Calculated properties

Formula, Space group, System, Method, Volume [Å3/atom], measured
MoMnAs, P4/nmm, -3% uniaxial strain along [100], GGA-PBEsol, 15.0, -
tetragonal YMg4Ga2, "P42/mnm, tetragonal", -, r²SCAN, 21.5, -
trigonal CaZn2P2, "P-3m1, trigonal", -, OFR2, 18.6, volume = 19.31 Å³/atom (diffraction)
orthorhombic Ti3Pt3Ge2Si, "Imm2, orthorhombic", ε_biax = -0.8% in the (001) plane, MACE-MPA-0 (machine-learned potential), 17.6, -
triclinic HfZrPdS6, "P1, triclinic", ε_biax = +1% in the (010) plane, rev-vdW-DF2, 20.0, -
trigonal Ta2TiSiC4, "P3m1, trigonal", ε_biax = +1% in the (10-10) plane, N12, 12.5, -
orthorhombic BiSbIn2O6, "Pmn21, orthorhombic", -1% [001] uniaxial strain, PET-OMat-S (machine-learned potential), 14.0, -
Ba2ZnHfO5, Imma, -, r²SCAN, 15.3, -
CuGaAlO4, P4122, -, r²SCAN+U, 9.8, -
K3TeO3F3, R3, +3% biaxial strain in the (0001) plane, SevenNet-l3i5+D3(BJ) (machine-learned potential), 17.8, -
tetragonal FeV2InN, "P4/mmm, tetragonal", -, PET-OMat-S (machine-learned potential), 12.7, -
monoclinic CuSc7Zr8N16, "Cm, monoclinic", -, r²SCAN, 11.7, -
TaNbPt2, Cmmm, -, r²SCAN, 16.1, -
triclinic Ag3HgVO4, "P1, triclinic", -, r²SCAN+U, 15.4, -
monoclinic SiTe, "C2, monoclinic", -0.5% [100] uniaxial strain, rVV10, 31.3, -
rhombohedral HgCdSTe, "R3m, rhombohedral", -, LDA, 28.0, -
cubic ZrNbAl4, "F-43m, cubic", -, GGA-PBEsol, 16.4, -
tetragonal CuCdGeO4, "P4122, tetragonal", -, HSE, 11.5, -
MgC2O4, P21/c, -, r²SCAN, 10.1, -
Nb6PtCu, Pm-3, -, r²SCAN, 17.0, -
monoclinic LuNbO4, "P2/c, monoclinic", -, r²SCAN, 11.8, -
orthorhombic HfSn2, "Cmcm, orthorhombic", -, MACE-MPA-0 (machine-learned potential), 22.6, -
tetragonal MgTiIrO6, "P42nm, tetragonal", -, r²SCAN+U, 10.7, -
orthorhombic KGdMnTe3, "Cmcm, orthorhombic", -, r²SCAN+rVV10, 33.3, -
Al2Ge5O13, P-1, -, r²SCAN+rVV10, 9.1, -
cubic K3CuO, "Pm-3m, cubic", -, r²SCAN, 29.1, -
rhombohedral Na3Pu3SbSe8, "R-3m, rhombohedral", -, r²SCAN+rVV10, 27.4, -
hexagonal Y3Mg3PdGe2, "P-62m, hexagonal", -, r²SCAN, 21.8, -
orthorhombic CaPdAl4, "Cmcm, orthorhombic", -, r²SCAN, 18.7, -
cubic Nb3Rh, "Fm-3m, cubic", -, r²SCAN, 16.7, Nb3Rh (Pm-3n): volume = 16.73 Å³/atom (diffraction)
monoclinic CuAgIn2S3Te, "Cm, monoclinic", -, MACE-MPA-0+D3(BJ) (machine-learned potential), 24.6, -
orthorhombic Mn2BiSb, "Pnma, orthorhombic", -, r²SCAN, 23.0, -